DFT results

In experiments on C24H18N6 (P-1), a = 6.899, b = 8.655, c = 9.67 Å (single crystal, 298 K, single-crystal X-ray diffraction, on the paper's own axes). r2SCAN+D3(BJ) predicts that C24H18N6 (space group P-1, No. 2) (external pressure of 0.5 GPa) (remark: doubtful: two programs disagree under rVV10) has a c-axis length of 9.362 Å.
HSE06 predicts that SbAsO4 (space group I4_1/a, No. 88) (remark: doubtful: two programs disagree under PBEsol) has a c-axis length of 11.49 Å.
r2SCAN+D3(BJ) gives Se2S (space group P2_1, No. 4) a c-axis length of 4.757 Å, a calculated density of 3.907 g/cm3, an average nearest-neighbor distance of 2.219 Å, a cell angle beta (conventional cell) of 90.62 °, a shortest Se–neighbor distance in the first coordination shell of 2.217 Å and a maximum distance from Se to its first-shell neighbors of 2.378 Å.
In the lab, WO3 (P4/nmm) shows a = 5.25, c = 3.915 Å (α (tetragonal), phase stable 720 to 900 C). r²SCAN predicts that tetragonal tungsten(VI) oxide (space group P4/nmm, No. 129) (remark: doubtful) has a c-axis length of 3.950 Å.